Computed values

crystal; space group; experiment; method; volume [Å³ per atom]
6H-Ba3ZnSb2O9; -; volume 14.29 Å³/atom (diffraction); r2SCANh; 14.3
ordered ZrS1.75Se0.25; R3m, rhombohedral; -; PBE; 24.4
LaRePdH9; P-6m2, hexagonal; -; PBEsol; 7.8
CeRh4B4; P42/nmc; -; r2SCAN; 11.8